First-principles data

- Al2GaMoNb4 (Fmmm): linear response in r2SCAN electron-phonon coupling λ 0.69
- Zr4HfO (C2/c): linear response in r2SCAN electron-phonon coupling λ 0.44
- Bi2Tl (P6/mmm): linear response in PBEsol electron-phonon coupling λ 1.15 [measured: electron–phonon coupling constant 1.63 (tunnelling, quoted from Dynes)]